Calculated properties

hexagonal Ge3Sb2O9 (#176) | r2SCAN+rVV10 | heat of formation: -1.69 eV per atom
L12 Pt3Al | HSE12 | density of states within about 0.4 eV of the Fermi energy: 0.463 states/eV per atom
rhombohedral Mg4ZnSe5 (#160) | a hybrid's calculation of manganese's light (HSE06 ΔSCF on r2SCAN+U's structure, scaled to measurement) | Eem(Mn²⁺): 2.201 eV
rhombohedral BeHg2ZnTe4 (#160), +2.4% isotropic strain within the (10-10) plane | DFT (r2SCAN) | calculated minimum direct energy gap: 0.166 eV